DFT results

Calculations on RbUO3Cl [P21/m] with r2SCAN meta-GGA yield a volume of 21.2 Å³ per atom. Experimentally, it has a volume of 20.88 Å³/atom (296 K, diffraction).
Calculations on sodium-doped SnS with a dopant concentration of 10^20.2 cm⁻³, grown at 550 °C and anion share 1 with VASP (PBEsol with hybrid band edges) yield a log10 of the holes per cm³ of 20.20, a log10 of the solubility per cm³ of 20.32 and a supersaturation of -0.0547 eV.
With G0W0 with the Bethe-Salpeter equation (from r2SCAN), we obtain for K$_2$ZrSiO$_5$ [Pnma] a calculated optical gap by G0W0 and the Bethe-Salpeter equation of 5.15 eV, an energy of the lowest direct exciton by G0W0 and the Bethe-Salpeter equation of 5.15 eV and a calculated binding energy of the exciton that the optical gap counts of 1.33 eV.
Calculations on CsAg$_2$F$_7$ [Pmc2$_1$] with r2SCAN meta-GGA yield a density of 4.45 g/cm³, an energy above competing phases of 19 meV/atom and a cohesive energy of 2.87 eV/atom.
With r2SCAN meta-GGA, we obtain for LuIrGe [Pnma] a net magnetic moment of 0.00 μB per atom.
With HSE06 hybrid DFT, we obtain for NaYCdF$_6$ [P3] a calculated least direct gap of 7.68 eV.
With HSE06 hybrid DFT, we obtain for AgRhS2 [P-31m] a calculated band gap of 1.39 eV.
Calculations on rubidium fluoroborate (RbBF$_4$) [Cmcm] with r2SCAN+rVV10 yield a net magnetic moment of 0.00 μB per atom.
Calculations on Gd6PdAl3 [Immm] with r2SCAN meta-GGA yield a density of 7.05 g/cm³, an energy above competing phases of 74 meV/atom, a cohesive energy of 4.31 eV/atom and a states at Fermi level of 0.79 per eV per atom.
Calculations on Hg3GaBr4 [P-1] with r2SCAN+rVV10 yield a formation energy of -0.59 eV per atom.
With r2SCAN meta-GGA, we obtain for LaMnCuSi$_2$ [I-4m2] a net magnetic moment of 0.78 μB per atom.
With r2SCAN meta-GGA, we obtain for the (001) surface of WGe2 [I4/mmm] (4.1 Å film) a work function of 4.59 eV.
Calculations on hexagonal NiSe [P63/mmc] with r2SCAN meta-GGA yield a bulk modulus of 125 GPa.
With HSE06@PBE, we obtain for ordered Mg0.5Zn0.5Sn0.5Ge0.5O3 [R3] a calculated band gap of 4.16 eV.
With r2SCAN meta-GGA, we obtain for LiHfIrSn [F-43m] a density of 12.43 g/cm³, an energy above competing phases of -100 meV/atom and a cohesive energy of 5.39 eV/atom.
Calculations on NaLaMgWO$_6$ [R3] with r2SCAN meta-GGA yield a net magnetic moment of 0.00 μB per atom.